First-principles data

Sc2MoRh9 in P4/mmm was studied in r2SCAN, where its calculated E$_{gap}$ equals 0.0 eV.
In the lab, C6H8Ag5N3O11S2 (C2/m) shows a volume of 11.37 Å³/atom (295 K, diffraction). Within r2SCAN+rVV10, C$_6$H$_8$Ag$_5$N$_3$O$_{11}$S$_2$ in C2/m, No. 12 is found to have an atomic volume of 11 Å³/atom.
Within r2SCAN, Mg$_3$Cs$_2$F$_8$ in C2/m, No. 12 is found to have an energy above the convex hull of 46 meV per atom, a cohesive energy per atom of 4.57 eV/atom and a calculated density of 3.69 g/cm3.
CuAgGeSeTe2 in P21 was studied in HSE06, where its calculated E$_{gap}$ equals 0.6 eV.
Within r2SCAN+rVV10, Tl2AgBrCl2 in Cmcm is found to have an occupied Br 4p band centre relative to the VBM of -2.23 eV, a n(Cl 3p) per atom summed over filled states of 5.5 and an occupied Cl 3p band centre relative to the VBM of -2.71 eV.
Within r2SCAN, K2TiSi3O9 in R3 is found to have a m$_e$* (DOS) of 24 m₀, a 300 K effective density of conduction-band states N$_C$ of 3e+21 cm^-3, an energy separation between the two lowest conduction bands of 0.00 eV, an effective hole mass of 8.7 m₀, a density-of-states mass m$_d$* for holes of 11 m₀ and a hole effective density of states (Nv) at 300 K of 9e+20 cm^-3.
The (0001) face of 1T-Nb$_2$CS$_2$ was studied in vdW-DF-cx, where its surface energy per unit area equals 0.2 J/m².
Al$_4$TiY in F$\bar{4}$3m, No. 216 was studied in r2SCAN, where its ρ(300 K) equals 17 μΩ·cm.
IrFeTlO$_6$ in P312, No. 149 was studied in HSE06, where its calculated E$_{gap}$ equals 1.0 eV.
Pb3CdSe4 in R-3m was studied in r2SCAN+rVV10, where its principal EFG component V$_{zz}$ at the Cd site equals 2.05 ×10²¹ V/m² and its electric field gradient asymmetry η at the cadmium nucleus equals 0.00.
PtSe in R3m, No. 160 was studied in HISS (remark: doubtful), where its mean density of states in a window of roughly ±0.2 eV centred on E$_F$ equals 0.322 states/eV per atom.
Within MACE-MPA-0 (machine-learned potential), Rh$_3$WMg$_2$ in P4/mmm, No. 123 is found to have an atomic volume of 15 Å³/atom.
Within r2SCAN, Hf2TaBi in P4/mmm is found to have a principal EFG component V$_{zz}$ at the Hf site of -5.32 ×10²¹ V/m², an electric field gradient asymmetry η at the hafnium nucleus of 0.00, a magnitude of the Hf quadrupole coupling constant of 434 MHz, a highest nuclear quadrupole resonance frequency of hafnium of 93.0 MHz, a principal EFG component V$_{zz}$ at the Ta site of 31.9 ×10²¹ V/m² and an electric field gradient asymmetry η at the tantalum nucleus of 0.00.
Within HSE06, interstitial Se in Be4Te3Se in P-4m2 is found to have an E(0/2-) - E$_{VBM}$ of 2.39 eV and an E$_{CBM}$ - E(0/2-) of 0.24 eV.
Within r2SCAN, Zr$_3$GeO$_8$ in I$\bar{4}$2m, No. 121 (300 K) is found to have a lattice thermal conductivity (k$_L$) of 4.6 W/(m·K), a κ$_{lat}$ without phonon-isotope scattering of 4.6 W/(m·K), a polycrystalline lattice thermal conductivity (100 nm grain size) of 3.8 W/(m·K), a phonon thermal diffusivity D$_{ph}$ of 1.7 mm²/s, a volumetric heat capacity at constant volume of 2.77 MJ/(m³ K) and a specific-heat-weighted anharmonic phonon linewidth in percent of frequency of 2.3.
Within r2SCAN+rVV10, P21/c SrBiO3(011) on I41/amd TbVO4(110) is found to have a work of separation of 1.05 J/m², a shortest nearest-neighbour distance across the interface of 2.27 Å and an interface dipole potential of -2.12 eV.
potassium iododichloride (KICl$_2$) in P6$_3$/mmc, No. 194 was studied in PBEsol, where its hole effective mass (harmonic mean over directions) equals 1.860 m₀, its elastic stiffness constant C$_{11}$ equals 10.85 GPa, its elastic stiffness constant C$_{12}$ equals 6.86 GPa, its elastic stiffness constant C$_{13}$ equals 9.85 GPa and its elastic stiffness constant C$_{33}$ equals 24.33 GPa.
Pd$_2$MgCaGe$_2$ in P$\bar{3}$m1, No. 164 was studied in HSE06, where its calculated E$_{gap}$ equals 0.0 eV.
MnP-type zirconium monotelluride was studied in r2SCAN, where its averaged Zr self-IFC equals 136 N/m and its averaged Te self-IFC equals 133 N/m.
Within r2SCAN, Al$_2$Pd$_5$U in I4/mmm, No. 139 is found to have a magnetic moment of 0.3 μB/atom.
Within r2SCAN + SOC, Nb$_2$P$_4$O$_{15}$ in P2$_1$, No. 4 is found to have a VB spin splitting of 0.00 meV and a spin-orbit-induced spin splitting in the conduction band of 0.00 meV.
NbFeO$_3$ in R$\bar{3}$c, No. 167 was studied in v2-sregTM, where its magnetic moment equals 0.6 μB/atom.
FeMnO$_4$ in P2/c, No. 13 was studied in HSE06, where its magnitude of the largest Fe magnetic moment within atomic spheres equals 3.56 μ_B and its magnitude of the largest Mn magnetic moment within atomic spheres equals 2.70 μ_B.
NiCuAl2 in Fm-3m was studied in r2SCAN, where its atomic volume equals 12 Å³/atom.
Within r2SCAN + SOC, Y$_2$GeNbN$_5$ in Cmc2$_1$, No. 36 (remark: The undoped crystal's own electrons and holes change the coefficient by 10 μV/K or more up to 10¹⁸ per cm³ at 600 K and up to 10¹⁹ at 900 K, and the second set's often at heavier doping and lower temperature too. Those values, of which some even have their sign reversed, hang on the gap, and on giving electrons and holes the same relaxation time. r2SCAN usually makes a gap too narrow. HSE06 gives these bands a gap of 1.09 eV) is found to have an undoped thermopower at 300 K with ∇T along c of 246 μV/K and an undoped thermopower at 600 K with ∇T along c of 67 μV/K.
Within r2SCAN+U, TcMoLaSrO$_6$ in P2$_1$, No. 4 is found to have a calculated density of 6.64 g/cm3 and a decomposition energy (negative if stable) of 23 meV per atom.
ZnCuCa in C2/m, No. 12 was studied in r2SCAN, where its n(Cu 3d) per atom summed over filled states equals 9.8, its barycentre of the filled part of the Cu 3d band referenced to the Fermi energy equals -3.00 eV, its n(Zn 3d) per atom summed over filled states equals 10 and its barycentre of the filled part of the Zn 3d band referenced to the Fermi energy equals -7.39 eV.
GdZn3N3 in P63/mmc was studied in r2SCAN, where its magnetic moment equals 0.0 μB/atom.
Within r2SCAN+rVV10 shifted to the HSE06 gap, C$_{13}$H$_{10}$ClNO$_2$ in P$\bar{1}$, No. 2 is found to have a n$_∞$ of 1.86, an ε$_∞$ of 3.47, a refractive index at 589 nm of 1.95, a Δn(λ → ∞) of 0.457, a Δn at 589 nm of 0.577 and a V-number of 10.
Within r2SCAN, IrMgGe in P4/nmm, No. 129 is found to have an enthalpy of formation of -0.5 eV/atom.
Mg migration by the vacancy mechanism in chalcopyrite MgSiP2 in I-42d (charge: 2, path: the easiest) was studied in r2SCAN on a learned potential's paths, where its migration barrier equals 0.46 eV.
Within r2SCAN, the (0001) surface of Ti2PbC in P63/mmc (ending in Ti over C) is found to have a WF of 4.5 eV.